Calculated properties

Measurements on unstrained Ba2LaSbO6 (R-3) find a static permittivity of 15.8 (polycrystal, resonant modes of a filled microwave cavity). monoclinic Ba$_{2}$LaSbO$_{6}$ in C2/m, no. 12 (in the unit cell of Ba$_{2}$LaBiO$_{6}$) was studied in r²SCAN, where its static dielectric constant κ equals 31.1.
Measurements on Ge3N4 (phase not stated) find a static permittivity of 6.5 (film). Within r²SCAN, gamma-germanium nitride in Fd-3m, no. 227 (5 GPa) is found to have a static dielectric constant κ of 14.3.